In₂Ga₂PAs₃ in Cmm2, #35, ordered P1 structure with 67% unlike-atom pairs
functional: HSE06
lattice constant a: 8.269 Å
b-axis lattice constant: 8.269 Å
c-axis lattice parameter: 5.823 Å
calculated density: 5.212 g/cm³
mean NN distance: 2.476 Å

LiHfPtIn in F-43m
functional: r2SCAN
lattice constant a: 6.462 Å
calculated density: 12.19 g/cm³
mean NN distance: 2.798 Å

ruthenia in Pa3̄, #205
functional: BLYP
lattice constant a: 4.937 Å
observed: a = 4.859 Å (time-of-flight neutron powder diffraction)

C₆H₁₈Cl₄P₂Si in P2₁/c, #14, pressure: 2 GPa
functional: HSE06+D3
lattice constant a: 6.272 Å
b-axis lattice constant: 7.884 Å
c-axis lattice parameter: 12.68 Å
calculated density: 1.744 g/cm³
mean NN distance: 1.313 Å
d_min(H–first shell): 1.086 Å